FeMnLiO$_4$ (No. 74) was studied in r²SCAN+U shifted to the HSE06 gap, where its zero-frequency electronic refractive index equals 2.22, its clamped-ion dielectric permittivity ε(∞) equals 4.94, its RI at 589 nm equals 2.34, its long-wavelength birefringence equals 0.094, its birefringence value (Δn) at λ = 589 nm equals 0.113 and its photon energy at which the direct absorption coefficient reaches 1 μm⁻¹ equals 3.57 eV.
GaSm$_3$O$_6$ (No. 36) was studied in r²SCAN shifted to the HSE06 gap, where its zero-frequency electronic refractive index equals 1.94, its clamped-ion dielectric permittivity ε(∞) equals 3.75, its RI at 589 nm equals 1.97, its long-wavelength birefringence equals 0.026, its birefringence value (Δn) at λ = 589 nm equals 0.027 and its Abbe number equals 44.
Within r²SCAN shifted to the HSE06 gap, FeAc$_2$N$_3$ (No. 71) is found to have a zero-frequency electronic refractive index of 3.35, a clamped-ion dielectric permittivity ε(∞) of 11.2, a RI at 589 nm of 3.73, a long-wavelength birefringence of 0.387, a birefringence value (Δn) at λ = 589 nm of 1.445 and a photon energy at which the direct absorption coefficient reaches 1 μm⁻¹ of 1.05 eV.
Within r²SCAN+rVV10 shifted to the HSE06 gap, AgK$_5$Sb$_2$ (No. 166) is found to have a zero-frequency electronic refractive index of 2.55, a clamped-ion dielectric permittivity ε(∞) of 6.51, a RI at 589 nm of 3.54, a long-wavelength birefringence of 0.518, a birefringence value (Δn) at λ = 589 nm of 1.693 and a photon energy at which the direct absorption coefficient reaches 1 μm⁻¹ of 1.90 eV.
Within r²SCAN shifted to the HSE06 gap, Rb2OsO2F4 (C2/m) is found to have a zero-frequency electronic refractive index of 1.74, a clamped-ion dielectric permittivity ε(∞) of 3.04, a RI at 589 nm of 1.78, a long-wavelength birefringence of 0.477, a birefringence value (Δn) at λ = 589 nm of 0.538 and an Abbe number of 26.
CsAgCo2Cl8 (P1) was studied in r²SCAN+U+rVV10 shifted to the HSE06 gap, where its zero-frequency electronic refractive index equals 2.21, its clamped-ion dielectric permittivity ε(∞) equals 4.90, its long-wavelength birefringence equals 0.177, its birefringence value (Δn) at λ = 589 nm equals 1.547, its photon energy at which the direct absorption coefficient reaches 1 μm⁻¹ equals 1.71 eV and its calculated blueshift of the absorption onset from the bandgap equals 0.02 eV.
Within r²SCAN shifted to the HSE06 gap, K$_2$Te$_2$O$_7$ (No. 74) is found to have a zero-frequency electronic refractive index of 1.90, a clamped-ion dielectric permittivity ε(∞) of 3.61, a RI at 589 nm of 1.96, a long-wavelength birefringence of 0.060, a birefringence value (Δn) at λ = 589 nm of 0.066 and a photon energy at which the direct absorption coefficient reaches 1 μm⁻¹ of 3.05 eV.
Within r²SCAN+U+rVV10 shifted to the HSE06 gap, VHfBr$_6$ (No. 162) is found to have a zero-frequency electronic refractive index of 2.03, a clamped-ion dielectric permittivity ε(∞) of 4.12, a RI at 589 nm of 2.13, a long-wavelength birefringence of 0.201, a birefringence value (Δn) at λ = 589 nm of 0.305 and an Abbe number of 11.
Sr$_3$AsP (No. 14) was studied in r²SCAN+rVV10 shifted to the HSE06 gap, where its zero-frequency electronic refractive index equals 2.77, its clamped-ion dielectric permittivity ε(∞) equals 7.68, its RI at 589 nm equals 3.50, its long-wavelength birefringence equals 0.039, its birefringence value (Δn) at λ = 589 nm equals 0.196 and its photon energy at which the direct absorption coefficient reaches 1 μm⁻¹ equals 1.47 eV.
Within r²SCAN+rVV10 shifted to the HSE06 gap, Tl3La3NpS8 (R-3m) is found to have a zero-frequency electronic refractive index of 2.40, a clamped-ion dielectric permittivity ε(∞) of 5.77, a RI at 589 nm of 2.56, a long-wavelength birefringence of 0.044, a birefringence value (Δn) at λ = 589 nm of 0.063 and a photon energy at which the direct absorption coefficient reaches 1 μm⁻¹ of 2.99 eV.
Within r²SCAN+rVV10 shifted to the HSE06 gap, N2O4 (P21/c) is found to have a zero-frequency electronic refractive index of 1.78, a clamped-ion dielectric permittivity ε(∞) of 3.17, a RI at 589 nm of 1.83, a long-wavelength birefringence of 0.268, a birefringence value (Δn) at λ = 589 nm of 0.314 and an Abbe number of 23.
BaZrSe3 (Pm-3m) was studied in r²SCAN+rVV10 shifted to the HSE06 gap, where its zero-frequency electronic refractive index equals 3.18, its clamped-ion dielectric permittivity ε(∞) equals 10.1, its RI at 589 nm equals 3.46, its photon energy at which the direct absorption coefficient reaches 1 μm⁻¹ equals 1.18 eV, its calculated blueshift of the absorption onset from the bandgap equals 0.51 eV and its photon energy at which the direct absorption coefficient reaches 10 μm⁻¹ equals 1.61 eV.
Experimentally, CdCsBr3 (P63/mmc) has a refractive index of 1.76 (at 1000 nm, quoted in a review table). Within r²SCAN+rVV10 shifted to the HSE06 gap, cubic perovskite CdCsBr$_3$ is found to have a zero-frequency electronic refractive index of 1.93, a clamped-ion dielectric permittivity ε(∞) of 3.73, a RI at 589 nm of 2.02, a photon energy at which the direct absorption coefficient reaches 1 μm⁻¹ of 2.45 eV, a calculated blueshift of the absorption onset from the bandgap of 0.51 eV and a photon energy at which the direct absorption coefficient reaches 10 μm⁻¹ of 4.79 eV.
Within r²SCAN+rVV10 shifted to the HSE06 gap, S$_4$Br$_2$O$_{15}$ (No. 1) is found to have a zero-frequency electronic refractive index of 1.85, a clamped-ion dielectric permittivity ε(∞) of 3.42, a RI at 589 nm of 1.90, a long-wavelength birefringence of 0.351, a birefringence value (Δn) at λ = 589 nm of 0.406 and an Abbe number of 23.
C$_2$H$_{18}$MnN$_2$O$_{12}$S$_2$ (No. 2) was studied in r²SCAN+U+rVV10 shifted to the HSE06 gap, where its zero-frequency electronic refractive index equals 1.55, its clamped-ion dielectric permittivity ε(∞) equals 2.39, its RI at 589 nm equals 1.56, its long-wavelength birefringence equals 0.021, its birefringence value (Δn) at λ = 589 nm equals 0.021 and its Abbe number equals 81.
Within r²SCAN+U shifted to the HSE06 gap, CaCrO$_5$As (No. 15) is found to have a zero-frequency electronic refractive index of 1.90, a clamped-ion dielectric permittivity ε(∞) of 3.60, a RI at 589 nm of 1.94, a long-wavelength birefringence of 0.145, a birefringence value (Δn) at λ = 589 nm of 0.159 and an Abbe number of 32.
Within r²SCAN+U shifted to the HSE06 gap, CaV$_3$O$_{13}$P$_3$ (No. 4) is found to have a zero-frequency electronic refractive index of 1.78, a clamped-ion dielectric permittivity ε(∞) of 3.16, a RI at 589 nm of 1.82, a long-wavelength birefringence of 0.037, a birefringence value (Δn) at λ = 589 nm of 0.050 and a photon energy at which the direct absorption coefficient reaches 1 μm⁻¹ of 2.93 eV.
Ag2SnTeO6 (C2/m) was studied in r²SCAN shifted to the HSE06 gap, where its zero-frequency electronic refractive index equals 2.28, its clamped-ion dielectric permittivity ε(∞) equals 5.18, its RI at 589 nm equals 2.58, its long-wavelength birefringence equals 0.121, its birefringence value (Δn) at λ = 589 nm equals 0.274 and its photon energy at which the direct absorption coefficient reaches 1 μm⁻¹ equals 1.80 eV.
Within r²SCAN+rVV10 shifted to the HSE06 gap, C$_{12}$H$_{18}$N$_2$O$_2$ (No. 14) is found to have a zero-frequency electronic refractive index of 1.68, a clamped-ion dielectric permittivity ε(∞) of 2.82, a RI at 589 nm of 1.70, a long-wavelength birefringence of 0.160, a birefringence value (Δn) at λ = 589 nm of 0.174 and an Abbe number of 53.
Measurements on BeSeO4(H2O)4 (orthorhombic) find a refractive index of 1.5007 (single crystal, at 589 nm, middle principal value). Within r²SCAN+rVV10 shifted to the HSE06 gap, BeSeO$_4$·4H$_2$O (No. 64) is found to have a zero-frequency electronic refractive index of 1.51, a clamped-ion dielectric permittivity ε(∞) of 2.29, a RI at 589 nm of 1.52, a long-wavelength birefringence of 0.027, a birefringence value (Δn) at λ = 589 nm of 0.027 and an Abbe number of 66.
PuInMnCl$_6$ (No. 163) was studied in r²SCAN+U+rVV10 shifted to the HSE06 gap, where its zero-frequency electronic refractive index equals 1.78, its clamped-ion dielectric permittivity ε(∞) equals 3.18, its RI at 589 nm equals 1.82, its long-wavelength birefringence equals 0.022, its birefringence value (Δn) at λ = 589 nm equals 0.023 and its Abbe number equals 32.
Within r²SCAN shifted to the HSE06 gap, pyrochlore Os$_2$Cd$_2$O$_7$ is found to have a zero-frequency electronic refractive index of 3.07, a clamped-ion dielectric permittivity ε(∞) of 9.45, a RI at 589 nm of 4.29, a photon energy at which the direct absorption coefficient reaches 1 μm⁻¹ of 1.88 eV, a calculated blueshift of the absorption onset from the bandgap of 0.30 eV and a photon energy at which the direct absorption coefficient reaches 10 μm⁻¹ of 1.98 eV.
Within r²SCAN shifted to the HSE06 gap, CdPuO4(OH)2 (P1) is found to have a zero-frequency electronic refractive index of 2.07, a clamped-ion dielectric permittivity ε(∞) of 4.29, a RI at 589 nm of 2.19, a long-wavelength birefringence of 0.385, a birefringence value (Δn) at λ = 589 nm of 0.448 and a photon energy at which the direct absorption coefficient reaches 1 μm⁻¹ of 2.55 eV.
Ni$_2$SrO$_4$ (No. 11) was studied in r²SCAN+U shifted to the HSE06 gap, where its zero-frequency electronic refractive index equals 2.30, its clamped-ion dielectric permittivity ε(∞) equals 5.31, its RI at 589 nm equals 2.55, its long-wavelength birefringence equals 0.285, its birefringence value (Δn) at λ = 589 nm equals 0.402 and its photon energy at which the direct absorption coefficient reaches 1 μm⁻¹ equals 2.36 eV.
NpIn$_2$Ca$_3$N$_6$ (No. 12) was studied in r²SCAN shifted to the HSE06 gap, where its zero-frequency electronic refractive index equals 2.63, its clamped-ion dielectric permittivity ε(∞) equals 6.89, its RI at 589 nm equals 2.84, its long-wavelength birefringence equals 0.140, its birefringence value (Δn) at λ = 589 nm equals 0.213 and its Abbe number equals 7.6.
Within r²SCAN shifted to the HSE06 gap, WAmSrNaO$_6$ (No. 8) is found to have a zero-frequency electronic refractive index of 2.00, a clamped-ion dielectric permittivity ε(∞) of 4.00, a RI at 589 nm of 2.05, a long-wavelength birefringence of 0.045, a birefringence value (Δn) at λ = 589 nm of 0.053 and an Abbe number of 23.
Within r²SCAN+U shifted to the HSE06 gap, CeTlK$_2$Cl$_6$ (No. 14) is found to have a zero-frequency electronic refractive index of 1.61, a clamped-ion dielectric permittivity ε(∞) of 2.60, a RI at 589 nm of 1.63, a long-wavelength birefringence of 0.012, a birefringence value (Δn) at λ = 589 nm of 0.013 and an Abbe number of 52.
MnKFrCl$_4$ (No. 11) was studied in r²SCAN+U+rVV10 shifted to the HSE06 gap, where its zero-frequency electronic refractive index equals 1.66, its clamped-ion dielectric permittivity ε(∞) equals 2.77, its RI at 589 nm equals 1.69, its long-wavelength birefringence equals 0.015, its birefringence value (Δn) at λ = 589 nm equals 0.016 and its Abbe number equals 44.
Within r²SCAN shifted to the HSE06 gap, ThTl$_2$F$_6$ (No. 189) is found to have a zero-frequency electronic refractive index of 1.79, a clamped-ion dielectric permittivity ε(∞) of 3.20, a RI at 589 nm of 1.82, a long-wavelength birefringence of 0.031, a birefringence value (Δn) at λ = 589 nm of 0.041 and an Abbe number of 34.
C16H10F2N2 (P21/c) was studied in r²SCAN+rVV10 shifted to the HSE06 gap, where its zero-frequency electronic refractive index equals 1.91, its clamped-ion dielectric permittivity ε(∞) equals 3.64, its RI at 589 nm equals 2.01, its long-wavelength birefringence equals 0.614, its birefringence value (Δn) at λ = 589 nm equals 0.759 and its Abbe number equals 11.
Within r²SCAN+rVV10 shifted to the HSE06 gap, C$_{20}$H$_{14}$Cl$_2$ (No. 14) is found to have a zero-frequency electronic refractive index of 1.97, a clamped-ion dielectric permittivity ε(∞) of 3.88, a RI at 589 nm of 2.10, a long-wavelength birefringence of 0.446, a birefringence value (Δn) at λ = 589 nm of 0.546 and an Abbe number of 8.8.
Within r²SCAN shifted to the HSE06 gap, Ga$_2$Pt$_2$TiHfLi$_2$ (No. 115) is found to have a zero-frequency electronic refractive index of 3.99, a clamped-ion dielectric permittivity ε(∞) of 15.9, a RI at 589 nm of 5.50, a long-wavelength birefringence of 0.014, a birefringence value (Δn) at λ = 589 nm of 0.242 and a photon energy at which the direct absorption coefficient reaches 1 μm⁻¹ of 2.12 eV.